## rock-salt magnesium oxide, 3 GPa
LAK results
V/N: 9.1 Å³ per atom
measured: MgO (Fm-3m) at ambient pressure: volume 9.33 Å³/atom (298 K, diffraction)

## LiCrVO4 [Imma]
DFT (r2SCAN) results
mass per unit volume: 4.15 g cm⁻³
energy above the convex hull of competing phases: 33 meV/atom
atomisation energy per atom: 5.52 eV atom⁻¹

## antifluorite sodium selenide [Fm-3m, #225], -2% (110) biaxial strain
GW (G0W0 from PBE) results
theoretical energy band gap: 3.67 eV

## NbKB2O6 [Pmn21, #31]
r²SCAN+rVV10 results
remark: without LO-TO splitting
highest phonon wavenumber at q = 0 (without LO–TO splitting): 1506 1/cm

## La2Zn6SnGe2 [Amm2]
DFT-PBEsol results
V/N: 19.5 Å³ per atom

## TiSi2 [Fm-3m]
DFT-PBEsol results
average DOS within approximately ±0.2 eV of the Fermi level: 1.099 states/eV per atom
mean Fermi velocity ⟨vF⟩: 3.561 10⁵ m/s
energy relative to the Fddd phase: 759.7 meV/atom

## lithium cobalt phosphate (LiCoPO4) [Pna21, #33]
r²SCAN+U results
highest magnetic moment on any atom: 2.53 μB
saturation magnetization: 0.00 T
ferromagnetic stabilization energy relative to the lowest competing magnetic order: -2 meV per magnetic atom
measured: LiCoPO4 (Pnma): ordered moment 3.54 μB (for Co, at a low temperature, by neutron diffraction, on a single crystal); LiCoPO4 (olivine, orthorhombic, Pnma): saturation moment per atom 0.5143 μB (along b, pulsed-field magnetization)

## barium cobalt selenide (BaCo2Se2) [I4/mmm, #139]
DFT (r2SCAN) results
V/N: 20.6 Å³ per atom

## RbO3I [R3m, #160]
DFT-PBEsol results
isotropic shear modulus μ (Hill approximation): 18.26 GPa
polycrystalline Young's modulus (Hill): 44.86 GPa
C11: 56.35 GPa
C12: 17.58 GPa
C13: 15.25 GPa
C33: 42.07 GPa

## lanthanum magnesium antimonide (La2MgSb4) [P-4m2, #115]
r²SCAN+rVV10 results
mass per unit volume: 6.13 g cm⁻³
atomisation energy per atom: 4.05 eV atom⁻¹
total DOS at the Fermi energy: 0.219 per eV per atom

## barium thorate (BaThO3) [I4/mcm, #140]
DFT (r2SCAN) results
mass per unit volume: 7.54 g cm⁻³
energy above the convex hull of competing phases: 33 meV/atom
atomisation energy per atom: 6.90 eV atom⁻¹
measured: BaThO3 (phase not stated): density 7.66 g/cm³ (given as specific gravity)

## calcium lead aluminum sulfide (CaPbAl4S8) [P422, #89]
PET-MAD-S 1.6 (machine-learned potential) results
formation enthalpy: -1.39 eV atom⁻¹

## uranium iridium carbide (U2IrC2) [I4/mmm, #139]
DFT (r2SCAN) results
mass per unit volume: 15.05 g cm⁻³
energy above the convex hull of competing phases: -32 meV/atom
atomisation energy per atom: 7.12 eV atom⁻¹
total DOS at the Fermi energy: 0.67 per eV per atom

## PdK2Po2 [Immm, #71]
hybrid DFT (HSE06) results
theoretical energy band gap: 0.30 eV

## vanadium chromium boride (VCrB4) [R3m, #160]
DFT (r2SCAN) results
formation enthalpy: -0.50 eV atom⁻¹

## sodium aluminum hydride (NaAlH2) [C2/m, #12]
DFT (r2SCAN) results
V/N: 17.8 Å³ per atom

## BiBaO2Cl [Cmcm, #63]
DFT (r2SCAN) results
formation enthalpy: -2.24 eV atom⁻¹

## Sr2BeTeO6 [Fm-3m]
TASK results
theoretical energy band gap: 3.06 eV

## barium indium osmium oxide (Ba2InOsO6) [Fm-3m, #225]
DFT (r2SCAN) results
V/N: 14.0 Å³ per atom

## orthorhombic strontium stannate [Pnma, #62], (001) face
DFT (r2SCAN) results
E_surf: 1.33 J/m²

## dysprosium gallium germanide (Dy2Ga5Ge7) [P1, #1]
DFT (r2SCAN) results
formation enthalpy: -0.24 eV atom⁻¹

## B2NP [I-42d, #122], +0.5% (110) biaxial strain
GFN1-xTB (tight binding) results
V/N: 8.7 Å³ per atom

## RuMo2Se4 [P-1]
r²SCAN+rVV10 results
mass per unit volume: 6.81 g cm⁻³
energy above the convex hull of competing phases: -14 meV/atom
atomisation energy per atom: 4.88 eV atom⁻¹

## Na2SO4 [P-3m1]
r²SCAN, of the electrons alone, at long wavelengths results
n_max − n_min: 0.008
optical refractive index: 1.503
measured: Na2SO4 (orthorhombic, Fddd): refractive index 1.484; Na2SO4 (thenardite, Fddd): size of the birefringence 0.013

## lithium hafnium iodide (Li2HfI6) [R3, #146]
hybrid DFT (HSE06) results
theoretical minimum vertical gap between the valence and conduction bands: 2.99 eV

## magnesium tin fluoride (MgSn2F6) [Fm-3m, #225]
r²SCAN+rVV10 results
net magnetic moment μ: 0.00 μB/atom

## Pb2ZnWO6 [R3]
DFT (r2SCAN) results
mass per unit volume: 9.69 g cm⁻³
energy above the convex hull of competing phases: 43 meV/atom
atomisation energy per atom: 5.00 eV atom⁻¹

## rubidium lead bromide (Rb4PbBr6) [R-3c, #167]
hybrid DFT (HSE06) results
theoretical energy band gap: 4.77 eV

## gold(I) sulfate (Au2SO4) [C222, #21]
PBE, with polar phonons by Feynman's polaron results
electron large-polaron effective mass: 1.017 m₀
effective mass of the large hole polaron: 1.178 m₀

## Ce2BeSi3 [P-6m2]
DFT-PBE results
highest magnetic moment on any atom: 0.42 μB
saturation magnetization: 0.00 T
unsigned degree of spin polarisation at EF: 0.0 %
ferromagnetic stabilization energy relative to the lowest competing magnetic order: -1 meV per magnetic atom

## yttrium indium scandium nitride (YInSc4N6) [Cmmm, #65]
PET-MAD-S 1.6 (machine-learned potential) results
isotropic shear modulus μ (Hill approximation): 136.5 GPa
polycrystalline Young's modulus (Hill): 327.3 GPa
maximum phonon frequency at Γ (simulation cell): 587.3 1/cm
mixing enthalpy with respect to I4/mmm YSc2N3 and I4/mmm InSc2N3: -0.746 meV/atom
Voigt-Reuss-Hill Poisson ratio ν_VRH: 0.199
polycrystalline longitudinal sound velocity: 8.260 km s⁻¹

## ordered Sn0.5Ge0.25Si0.25 [P-4m2, #115]
PET-MAD-S 1.6 (machine-learned potential) results
isotropic shear modulus μ (Hill approximation): 24.27 GPa
polycrystalline Young's modulus (Hill): 63.34 GPa
C11: 90.75 GPa
C12: 28.48 GPa
C13: 43.29 GPa
C33: 75.22 GPa